Computed values

rock-salt samarium monotelluride, 4f electrons treated as valence, r2SCAN+U geometry
functional: LC-ωPBE
calculated E_g: 5.38 eV
measured: band gap = 0.65 eV

Ta-Mo compound Ta5Mo3 (space group P4/mmm)
functional: r2SCAN
calculated E_g: 0.00 eV

BiMnO3 (space group C2/c)
functional: r2SCANh
calculated E_g: 1.30 eV
measured: band gap = 0.9 eV (monoclinic distorted perovskite, powder, soft X-ray emission and absorption)

Li2AcBS4 (space group I-42m), (100) surface, 12.6 Å thick layer
functional: PBEsol
calculated E_g: 1.91 eV

RbAc(SeO3)2 (space group Cc)
functional: r2SCAN
calculated E_g: 4.61 eV

SrPtF6 (space group Fm-3m), +1.5% biaxial strain in the (001) plane
functional: vdW-DF3-opt1
calculated E_g: 2.55 eV

MgAlB4 (space group P6/mmm), 2 + 2 superlattice
functional: HSE06
calculated E_g: 0.00 eV
measured: MgAlB4 (phase not stated): band gap = 0 eV (a metal, no gap)

ScGeS3 (space group R-3)
functional: HSE06
calculated E_g: 2.02 eV